Simulation summary

* Ni8Co9Y2 [R-3m], double counting: fixed, kelvin: 600: PBEsol+DMFT at 600 K with a fixed double counting, paramagnetic gap in the paramagnetic DMFT spectral function 0.0 eV, ratio of the DMFT effective mass to the band mass 2.1, DMFT-calculated electronic heat capacity coefficient per f.u. 304.0 mJ/(mol K²), DMFT long-time local moment along one axis in the paramagnetic state, maximum over sites 0.8 Bohr magnetons, largest unscreened (instantaneous) local moment along one axis within DMFT 1.60 Bohr magnetons
* 3R-copper indium oxide, pressurized to 6 GPa: PET-OMAD-S (machine-learned potential) atomic volume 13.1 Å³ per atom; vs expt.: CuInO2 (R-3m) at ambient pressure: volume 13.60 Å³/atom (diffraction)
* CaF2-type nickel disilicide, pressurized to 10 GPa: PBE atomic volume 12.7 Å³ per atom; vs expt.: NiSi2 (Fm-3m) at ambient pressure: volume 13.17 Å³/atom (diffraction)
* ScSeBr [Pmmn]: r2SCAN+rVV10 net spin moment 0.00 Bohr magnetons per atom
* thallous phosphate (Tl3PO4) [P63]: r2SCAN pressure derivative of the average refractive index (dn/dP) 101.55 10⁻³ per GPa, max. stress optical coefficient (SOC) 33.63 per TPa, maximum acousto-optic figure of merit M2 for longitudinal waves 267.89 10⁻¹⁵ s³/kg, Brillouin figure (n⁷p²/ρv)_max 1609.2 10⁻⁹ m² s/kg
* ruthenium aluminide (RuAl) [P3m1]: PBEsol theoretical band gap Eg 0.00 eV; vs expt.: RuAl (Pm-3m): band gap 0 eV (metallic, no gap)
* Fe4Mn2LiS8 [P-42m]: r2SCAN density 3.23 g/cm^3, cohesive energy 4.12 eV atom⁻¹, D(EF) 0.367 per eV per atom
* thallium(I) selenite (Tl2SeO3) [P-3]: r2SCAN+rVV10 wavenumber of the lowest optical phonon at the Γ point -46 cm^-1, highest zone-centre phonon wavenumber with the longitudinal-optical (LO) correction 784 cm^-1